First-principles data

compound	space group	system	method	remark	result	measured
PdHf$_{2}$O$_{6}$	Pca2$_{1}$	-	DFT-r2SCAN	-	theoretical smallest direct gap 0.70 eV	-
Sr$_{3}$MgSb$_{2}$O$_{9}$	P-3m1	holes	r2SCAN + spin-orbit coupling	-	highest power factor normalised by the relaxation time at 300 K 30 ×10¹⁰ W/(m K² s); highest power factor normalised by the relaxation time at 600 K 54 ×10¹⁰ W/(m K² s); highest power factor normalised by the relaxation time at 900 K 67 ×10¹⁰ W/(m K² s)	-
NiAuIn$_{4}$	P4/mmm	-	DFT-r2SCAN	-	crystallographic density D$_{x}$ 9.181 g/cc; mean distance to the closest neighbouring atom 2.713 angstrom; average nearest-neighbor distance around Au (CN = 8) 2.834 angstrom; average nearest-neighbor distance around Ni (CN = 8) 2.689 angstrom	-
MgScZn$_{3}$	P2$_{1}$/m	-	HSE12	-	DOS near E$_{F}$ (about ±0.4 eV) 0.339 states/eV per atom	-
CuNiGe$_{2}$O$_{6}$	C2/c	-	r2SCAN+U	-	elastic tensor component C$_{11}$ 213 GPa; elastic tensor component C$_{12}$ 85.2 GPa; elastic tensor component C$_{13}$ 74.6 GPa; elastic tensor component C$_{22}$ 185 GPa; elastic tensor component C$_{23}$ 108 GPa; elastic tensor component C$_{33}$ 268 GPa	-
m-HfO$_{2}$	-	complex formed by a tungsten atom occupying a hafnium lattice site and a sulfur atom occupying an oxygen lattice site	DFT-r2SCAN	some electrons of S_O–W_Hf(-3) may be the host's own; some electrons of S_O–W_Hf(-4) may be the host's own; a level of S_O–W_Hf may be missing	trap level E$_{t}$ − E$_{v}$ (−4/−3) 4.67 eV	-
TaMo$_{3}$S$_{4}$Se$_{4}$	-	tellurium atom occupying a sulfur lattice site (site 2 of 4) in a sheet, 1 in 12	DFT (LDA)	doubtful	work function φ 5.60 eV	-
NaAgCO$_{3}$	C2/c	-	DFT-r2SCAN	-	electron density-of-states effective mass 1.8 m0; effective DOS N$_{c}$ (T = 300 K) 6e+19 cm⁻³; CB1–CB2 separation 0.61 eV; m$_{h}$* 2.0 m0; effective hole mass for density of states calculations 3.3 m0; effective density of states in the valence band at 300 K 1.5e+20 cm⁻³	-
Ba$_{3}$Cd$_{4}$Ge$_{2}$	C2/m	on the lattice of Ba3Zn4Ge2	DFT-PBEsol	-	DOS near E$_{F}$ (about ±0.2 eV) 0.590 states/eV per atom	-
Ba4Cu3In	Pmm2	-	DFT-r2SCAN	-	hyperbolic spectral bandwidth Δ(ħω) 0.00 eV; average interband ε₂ between 800 and 2500 nm 26	-
half-Heusler MgPtSn	-	-	DFT-r2SCAN	-	lattice parameter a 6.298 angstrom; crystallographic density D$_{x}$ 8.991 g/cc; mean distance to the closest neighbouring atom 2.727 angstrom	-
ordered SnS$_{1.5}$Se$_{0.5}$	P-1	-3.6% biaxial strain in the (001) plane	HSE06+D3(BJ)	-	theoretical direct band gap 1.281 eV	-
Ba2MgIn3	Cm	at 1.5 GPa	MACE-MPA-0 (machine-learned potential)	-	lowest ω$_{opt}$(Γ) (< 0 if imaginary) 57.13 1/cm	-
amorphous TiO$_{2}$	-	iridium atom occupying a titanium site, mean over sites	DFT-HSE06	this method missed its lab check; a learned potential made the glass; only 2 of 6 sites gave a value	vertical (Franck–Condon) -2 → -3 transition level above the VBM 4.14 eV; vertical (Franck–Condon) -2 → -3 transition level below the CBM 0.11 eV	-
Zr$_{2}$Pt$_{3}$Au$_{3}$	R32	-	DFT-r2SCAN	-	principal component of the electric field gradient at the zirconium site 4.16 ×10²¹ V/m²; asymmetry parameter η of the Zr EFG tensor 0.00; magnitude of e²qQ/h at the Zr site 17.7 MHz; max. NQR freq. (Zr) 5.31 MHz	-
gamma-Si$_{3}$N$_{4}$	-	electrons	r2SCAN + spin-orbit coupling	-	thermoelectric power (TEP) at 300 K with doping of 1e+18 per cubic centimetre -469 μV K⁻¹; thermoelectric power (TEP) at 300 K with doping of 1e+19 per cubic centimetre -275 μV K⁻¹; thermoelectric power (TEP) at 300 K with doping of 1e+20 per cubic centimetre -107 μV K⁻¹; thermoelectric power (TEP) at 300 K with doping of 1e+21 per cubic centimetre -26 μV K⁻¹	-
Sr2CaSnO	P4/mmm	-	DFT (LDA)	-	volume 23.9 Å3/atom	-
4H-SiC	P63mc	Sc on Si's site next to a vacancy of C	DFT-r2SCAN	-	energy of the lowest-lying structure found with net charge -1 and pair distance 3.61 Å, referenced to the closest pair 2.38 eV	-
P-3m1 MgBr2(0001) on Amm2 BaTiO3(100)	-	-	r2SCAN+rVV10 with HSE06 band edges	-	E$_{v}$(MgBr$_{2}$) - E$_{v}$(BaTiO$_{3}$) -0.617 eV; E$_{c}$(MgBr$_{2}$) - E$_{c}$(BaTiO$_{3}$) 1.33 eV	-
ordered Ta$_{0.875}$Nb$_{0.125}$	I4/mmm	-	DFT-r2SCAN	-	ε″ (interband, 3 eV) 16; ε″ (interband, 5 eV) 16	-
IrVO$_{5}$	C2/c	-	DFT-r2SCAN	-	rigidity modulus 46.5 GPa; E 113 GPa; ν 0.21; crystallographic density D$_{x}$ 5.85 g/cc; modulus of hydrostatic compression 34.6 GPa; universal anisotropy factor A$_{U}$ 6.3	-
CaPdIn$_{2}$	Cmcm	-	DFT-r2SCAN	-	ε″ (interband, 0.5 eV) 35; ε″ (interband, 0.75 eV) 33; ε″ (interband, 1 eV) 27; ε″ (interband, 1.25 eV) 26; ε″ (interband, 1.5 eV) 20; ε″ (interband, 2 eV) 14	-
tetragonal LaVO$_{4}$	I4$_{1}$/amd	-	HSE12	-	theoretical largest spacing between adjacent energy levels near the Fermi level 5.198 eV; theoretical electronic gap between occupied and empty levels 5.198 eV	LaVO4 (monoclinic monazite, P21/c): band gap 3.5 eV (powder)
Cu$_{2}$AuGa$_{8}$	P4/mmm	start: r²SCAN	G0W0 from r2SCAN	-	hot-electron lifetime at 2 eV (G0W0) 12.4 fs; electron IMFP at 2 eV (G0W0) 12.3 nm; τ$_{h}$ at 2 eV (G₀W₀) 10.2 fs; hole λ$_{inel}$ (2 eV, G₀W₀) 8.6 nm; electron IMFP at 5 eV (G0W0) 3.5 nm	-